{"formula": "KCuH2", "sg": "C2/m", "case": "+2% uniaxial strain along [001]", "xc": "PBEsol", "lowest optical phonon at the zone centre (negative if imaginary) [cm⁻¹]": 64.03, "mean electronic relative permittivity": 4.578, "long-wavelength refractive index (mean over directions)": 2.140}
{"formula": "Gd2Cs3Cl9", "sg": "P-3m1", "xc": "r2SCAN+rVV10", "hole mass (in the ab plane) [m_e]": 2.2, "hole mass (along c) [m_e]": 5.3}
{"formula": "CdBaPF", "sg": "P4/nmm", "xc": "r²SCAN", "net moment [μB per atom]": 0.00}
{"formula": "Cu3AsS4", "sg": "I-42m", "expt.": "Cu3AsS4 (Pmn21): formation enthalpy = -172.2 kJ/mol (powder, 298 K, EMF)", "xc": "r2SCAN+rVV10", "energy of formation [eV per atom]": -0.29}